Task: estimate the HSE06 hybrid DFT result for Ba3P2 (P-3m1) (remark: doubtful).
Answer: calculated band gap 0.69 eV

Task: estimate the HSE06 hybrid DFT result for anti-K2NiF4-type Ca4Bi2O (+1.5% shear deformation between [100] and [001]).
Answer: calculated band gap 1.46 eV

Q: What does evGW0@r²SCAN give for Ba2GaO3Br (P4/nmm) (using the Ba2InO3Br cell parameters)?
A: The calculated band gap is 3.06 eV.

Task: estimate the r2SCAN meta-GGA result for La2CoPtC (P4/mmm).
Answer: calculated band gap 0.00 eV

Q: What does r2SCAN meta-GGA give for K2CaV2O7 (P-1)?
A: The calculated band gap is 3.80 eV.

Q: What does HSE06 hybrid DFT give for Cu2NiPSe4 (P1)?
A: The calculated band gap is 0.44 eV.

Task: estimate the HSE06 hybrid DFT result for InB3N2P2 (Pmm2) (+1.5% equibiaxial strain in (010)).
Answer: calculated band gap 0.58 eV

Task: estimate the r²SCAN+rVV10 result for RaTl2Po2 (R-3m).
Answer: calculated band gap 1.49 eV

Task: estimate the optB86b-vdW result for HfAu4Zn3 (P4/mmm).
Answer: calculated band gap 0.00 eV

Q: What does HSE06 hybrid DFT give for FeRh2Pd (R-3m)?
A: The calculated band gap is 0.00 eV.

Q: What does DFT-LDA give for Hf2TiPd4P4 (Pm) (-2.25% [001] uniaxial strain, lateral dimensions fixed)?
A: The calculated band gap is 0.00 eV.

Task: estimate the HSE06 hybrid DFT result for CaMg30NbO32 (P4/mmm).
Answer: calculated band gap 1.80 eV

Task: estimate the HSE06 hybrid DFT result for a (1 0 0)-oriented surface of ZrPt8 (I4/mmm) (8.4 Å thick layer).
Answer: calculated band gap 0.00 eV

Task: estimate the HSE06 hybrid DFT result for AgBiP2S6 (P-1).
Answer: calculated band gap 1.91 eV
Experiment gives it a band gap of 1.7 eV (powder, 295 K, diffuse reflectance).

Task: estimate the r²SCAN+U result for Ca2CoWO6 (C2/m).
Answer: calculated band gap 2.46 eV

Q: What does HSE06 hybrid DFT give for NpV2PoO8 (Imm2)?
A: The calculated band gap is 0.52 eV.

Q: What does DFT (PBEsol) give for Y3InO (Pm-3m) (using the Y3AlO cell parameters)?
A: The calculated band gap is 0.00 eV.

Q: What does PBE0 give for α-FeP4?
A: The calculated band gap is 2.67 eV.
When it is measured, the band gap is 0.32 eV (monoclinic, 300 K, thermal gap, twice the resistivity activation energy, resistivity vs temperature).

Q: What does r2SCAN meta-GGA give for IrPtBe4 (F222)?
A: The calculated band gap is 0.00 eV.

Task: estimate the r2SCAN meta-GGA result for Sr2YMg9 (R-3m).
Answer: calculated band gap 0.00 eV

Q: What does r2SCAN meta-GGA give for Nb2MoGa (P42/mmc)?
A: The calculated band gap is 0.00 eV.

Task: estimate the HSE06 hybrid DFT result for CaAlAsO (P6_3mc).
Answer: calculated band gap 2.86 eV

Task: estimate the PBEsol+D3(BJ) result for Mg2In2O5 (R3m) (+3% [0001] uniaxial strain, lateral dimensions fixed).
Answer: calculated band gap 1.31 eV

Task: estimate the HSE06 hybrid DFT result for a (0 1 0)-oriented surface of MgCdSSe (Cm) (8.3 Å thick layer).
Answer: calculated band gap 3.22 eV